Task: estimate the r2SCAN result for Mg2Pd5InSi2 in #127.
Answer: CIELAB lightness L* 78, CIE a* -4, b* (CIELAB color) 4 and CIELAB chroma C* 6

Task: estimate the r2SCAN result for Sr5Mg2Zn in #55.
Answer: V/N 39.6 Å^3/atom

Q: What does r2SCAN give for Ti3Pd4As4 in #6?
A: The 4p-projected electron count per As site in the occupied bands is 3.8 and the centroid of the occupied As 4p PDOS (E_F = 0) is -4.18 eV.

Q: What does r2SCAN give for AlNbO4 in #12?
A: The D_calc is 4.94 g/cm3, the energy above the convex hull of competing phases is 67 meV/atom and the atomization energy per atom is 6.59 eV/atom.

Task: estimate the r2SCAN+rVV10 result for a Ta2GaC (0001)/MgO (100) junction (remark: this method failed a lab check: work of separation).
Answer: ideal work of separation 0.893 J/m2

Task: estimate the r2SCAN+rVV10 shifted to the HSE06 gap result for brucite Mg(OH)2 in P-3m1.
Answer: n_o(589 nm) 1.56 and c-axis refractive index at 589 nm 1.59
Experimentally, it has a refractive index of 1.57 (at 514.5 nm, in the basal plane, immersion) and a refractive index of 1.584 (brucite, at 589 nm, along c).

Task: estimate the r2SCAN result for a (11-20)-oriented BaTiH4 surface in #166 (6.9-Å-thick slab).
Answer: surface energy -0.13 J/m2

Task: estimate the r2SCAN result for a self-trapped hole (STH) in Mg2SeS in #166 (remark: no self-trapped carrier was found).
Answer: self-trapping energy E_ST 0.00 eV

Q: What does r2SCAN give for Ba2V3O9 in #4?
A: The lowest zone-centre optic mode frequency (negative when imaginary) is 46.60 cm⁻¹.

Q: What does r2SCAN+rVV10 give for a BaAg5 (11-21)/TaAs (001) junction?
A: The shortest nearest-neighbour distance across the interface is 2.74 Å and the Φ(BaAg5) − Φ(TaAs) is -0.991 eV.

Q: What does PBEsol give for CaPbCu4O6 in P21/m (remark: doubtful: the k-mesh, or the interpolation on it, may be too coarse)?
A: The polycrystalline shear modulus in the Voigt-Reuss-Hill approximation is 22.96 GPa and the Young's modulus (Voigt–Reuss–Hill average) is 61.92 GPa.

Task: estimate the r2SCAN result for LiCa2IrO6 in #14.
Answer: formation enthalpy -2.01 eV/atom

Task: estimate the r2SCAN result for PrMn2Ge2 in #139.
Answer: 5d-projected electron count per Pr site in the occupied bands 2.3, centroid of the occupied Pr 5d PDOS (E_F = 0) -2.59 eV, 3d-projected electron count per Mn site in the occupied bands 5.6, centroid of the occupied Mn 3d PDOS (E_F = 0) -3.17 eV, 4s-projected electron count per Ge site in the occupied bands 1.4 and centroid of the occupied Ge 4s PDOS (E_F = 0) -9.12 eV

Q: What does r2SCAN+rVV10 give for Al3Sc (111) on top of LaOCl (001) (remark: this method failed a lab check: a work of adhesion's change between two substrates)?
A: The ideal work of separation is 0.330 J/m2, the effective work of adhesion min(W_sep, 2γ_metal) is 0.326 J/m2 and the contact angle (CA) is 142 degrees.

Q: What does revPBE give for tetragonal PbTiO3 in P4mm (remark: it relaxed far from the starting structure)?
A: The V/N is 14.8 Å^3/atom.
When it is measured, the volume is 12.63 Å³/atom (diffraction).

Task: estimate the vdW-DF2 result for Rh3Zn in #221.
Answer: mean density of states in a window of roughly ±0.2 eV centred on E_F 1.338 states/eV per atom and mean magnitude of the group velocity on the Fermi surface 2.953 10⁵ m/s

Q: What does r2SCAN give for half-Heusler HfPtSn?
A: The energy above the ground-state hull is 0.0 meV/atom, the atomization energy per atom is 6.19 eV/atom, the D_calc is 12.81 g/cm3 and the formation enthalpy with spin-orbit coupling is -1.087 eV/atom.

Q: What does HSE06 give for Cu2CdSiS2Se2 in #42?
A: The calculated band gap is 1.89 eV.

Task: estimate the r2SCAN+rVV10 result for Ba2NiZrS5 in #36.
Answer: electron effective mass along [100] 0.29 mₑ, electron effective mass along [001] 1.1 mₑ and electron effective mass along b 3.2 mₑ

Q: What does r2SCAN give for MnTi2S4 in #160?
A: The V/N is 19.2 Å^3/atom.

Task: estimate the r2SCAN result for W2FeB2 in Immm.
Answer: average Bader charge of W 0.84 e, average Bader charge of Fe 0.04 e and average Bader charge of B -0.86 e

Task: estimate the HSE06 with spin–orbit coupling result for Al2GeTe4 in #82.
Answer: intrinsic a-axis conductivity per unit relaxation time (σ_a/τ) at T = 600 K 0.0030 ×10¹⁸ per Ω m s, intrinsic a-axis conductivity per unit relaxation time (σ_a/τ) at T = 900 K 0.089 ×10¹⁸ per Ω m s, intrinsic c-axis conductivity per unit relaxation time (σ_c/τ) at T = 600 K 0.00037 ×10¹⁸ per Ω m s and intrinsic c-axis conductivity per unit relaxation time (σ_c/τ) at T = 900 K 0.010 ×10¹⁸ per Ω m s

Task: estimate the r2SCAN+rVV10 result for C5H3N3O2 in #14.
Answer: m_h at 2° to [001] 1.7 mₑ, effective hole mass along a direction tilted 2° from the normal to the b–c plane 6.8 mₑ and hole effective mass along b 7.0 mₑ

Q: What does r2SCAN+U give for a chemically disordered alloy of Zn0.125Ni0.875WO4 in #13?
A: The mixing energy is 0.2 meV/atom, the symmetric Margules parameter W is 0.013 eV per shared site, the net spin magnetization is 0.00 μB/atom, the D_calc is 7.92 g/cm3 and the excess volume relative to Vegard's law is -0.1 %.

Task: estimate the r2SCAN result for La6ZnGe2S14 in #143.
Answer: maximum Pockels coefficient r_max 1.01 pm/V, largest product of the cubed refractive index and the Pockels coefficient 16.8 pm/V and maximum electro-optic figure of merit n³r/ε (ε along the field) 0.67 pm/V

Q: What does r2SCAN give for Ti2CrRh9 in #123?
A: The Fermi-level DOS projected onto Ti 3d orbitals (per eV per Ti atom) is 0.50, the Fermi-level DOS projected onto Cr 3d orbitals (per eV per Cr atom) is 1.11 and the Fermi-level DOS projected onto Rh 4d orbitals (per eV per Rh atom) is 0.67.

Task: estimate the r2SCAN+rVV10 result for CdSnAs in #166.
Answer: D_calc 5.86 g/cm3, energy above the convex hull of competing phases 28 meV/atom, atomization energy per atom 2.71 eV/atom and DOS at the Fermi level 0.06 per eV per atom

Q: What does r2SCAN+U give for columbite-type NiV2O6 in #60 (remark: without LO-TO splitting)?
A: The maximum zone-center phonon frequency (no LO-TO splitting) is 902 cm⁻¹.

Task: estimate the r2SCAN result for N replacing Si at the interface between C49-TiSi2(131) and Si(111) (0.65×10¹⁴ atoms/cm²) (remark: another sort of site lies lower; a nearly equal site gives another shift; an idealized interface; this method failed its lab check).
Answer: Δφ_Bn, doped minus clean interface 0.03 eV

Task: estimate the r2SCAN result for amorphous Ni52Ir39Ta9 (remark: a learned potential made the glass; some cells are partly ordered; this method failed its lab check).
Answer: thermal conductivity at 300 K 7.86 W m⁻¹ K⁻¹, electronic thermal conductivity at 300 K 7.29 W m⁻¹ K⁻¹ and phonon thermal conductivity at 300 K 0.56 W m⁻¹ K⁻¹

Q: What does r2SCAN give for NbRhGa2 in #123?
A: The width of the energy range where the principal components of Re ε differ in sign is 0.00 eV and the mean imaginary part of the interband dielectric function from 800 to 2500 nm is 35.

Q: What does r2SCAN with spin–orbit coupling give for AuSiP in #160 (remark: The undoped crystal's own electrons and holes change the coefficient by 10 μV/K or more up to 10¹⁹ per cm³ at 900 K, and the second set's often at heavier doping and lower temperature too. Those values hang on the gap, and on giving electrons and holes the same relaxation time. r2SCAN usually makes a gap too narrow. HSE06 gives these bands a gap of 1.34 eV)?
A: The σ/τ at zero doping and T = 600 K is 0.0018 ×10¹⁸ per Ω m s and the σ/τ at zero doping and T = 900 K is 0.085 ×10¹⁸ per Ω m s.